Formula & Space group & Case & Method & Remark & Mean atomic volume [Å³ per atom] & lab value \\
\hline
TiSiO$_4$ & I$\bar{4}$ & +1% biaxial strain in the (001) plane & rigid-ion Morse (force field) & - & 20 & - \\
zinc-blende MgSe & - & - & r2SCAN & - & 26 & - \\
Ba$_2$FeGa & R3m & - & PBEsol & - & 34 & - \\
β-ZrSi & - & - & LDA & - & 17 & volume = 17.49 Å³/atom (diffraction) \\
AgZnInSe3 & Cm & - & r²SCAN+rVV10 & - & 26 & - \\
Ti4Co5Al & P4/mmm & - & PET-OMat-S (machine-learned potential) & - & 13 & - \\
B1 YTe & - & - & LDA & - & 27 & volume = 28.30 Å³/atom (diffraction) \\
Pb$_3$SnSe$_4$ & R$\bar{3}$m & -1% biaxial strain in the (0001) plane & PBEsol & - & 28 & - \\
Ag$_2$SbAlTe$_4$ & I$\bar{4}$ & - & HSE06 & - & 34 & - \\
Sr2SiS4 & P21 & - & r²SCANh & - & 25 & - \\
Ag$_2$PbZrS$_2$Se$_2$ & C2 & - & PET-MAD-S 1.6 (machine-learned potential) & - & 26 & - \\
CsRb3Te2 & P-4m2 & - & PBEsol+D3(BJ) & - & 49 & - \\
ZnGa$_2$O$_2$ & P$\bar{1}$ & - & r2SCAN & - & 14 & - \\
Ag$_5$Al$_3$ & P4/mmm & - & PET-OMat-S (machine-learned potential) & doubtful: it relaxed to a cell whose proportions differ from the given one's by over 8% & 17 & - \\
NbO2 & I41/amd & -1.5% biaxial strain in the (001) plane & MACE-MPA-0 (machine-learned potential) & - & 13 & unstrained NbO2 (I41/a): volume = 11.72 Å³/atom (diffraction) \\
FePt$_3$Cd$_2$ & P4/mmm & - & HSE06 & - & 16 & - \\
Cs$_3$La$_2$DyS$_6$ & C2/m & - & r²SCAN+rVV10 & - & 31 & - \\
SrGeBr6 & Fm-3m & - & rev-vdW-DF2 & - & 42 & - \\
K$_2$NaInI$_4$ & P2/m & +0.75% uniaxial strain along [010] & mBEEF & - & 43 & - \\
Sr$_5$CaO$_6$ & C2/m & -3% biaxial strain in the (010) plane & r2SCAN & - & 16 & - \\
Tl$_6$MoO$_{12}$ & R$\bar{3}$ & - & r2SCAN & - & 14 & - \\
Mg3BeGa5 & P321 & - & r2SCAN & - & 17 & - \\
Cd$_2$AsI & Pna2$_1$ & - & r²SCAN+rVV10 & - & 33 & - \\
MnIn$_2$Br$_4$ & Fddd & - & r²SCAN+U+rVV10 & - & 36 & - \\
K$_2$CaSnBr$_6$ & R3 & - & r²SCAN+rVV10 & - & 35 & - \\
La4NiSn2 & P21/m & - & r2SCAN & - & 31 & - \\
thortveitite-type Zn$_2$V$_2$O$_7$ & - & - & r2SCAN & - & 12 & volume = 12.71 Å³/atom (diffraction) \\
MgPdInSb$_3$ & P3m1 & - & r²SCAN+rVV10 & - & 27 & - \\
ZrGeO$_4$ & C2/m & - & SevenNet-0+D3(BJ) (machine-learned potential) & - & 13 & ZrGeO4 (I41/a): volume = 10.41 Å³/atom (diffraction) \\
YPt2Al3 & P6/mmm & - & r2SCAN & - & 18 & - \\
UAl$_4$ & Imma & - & r2SCAN & - & 19 & - \\
TaW$_4$MoN$_6$ & P$\bar{6}$m2 & +3% biaxial strain in the (11-20) plane & PBEsol & - & 11 & - \\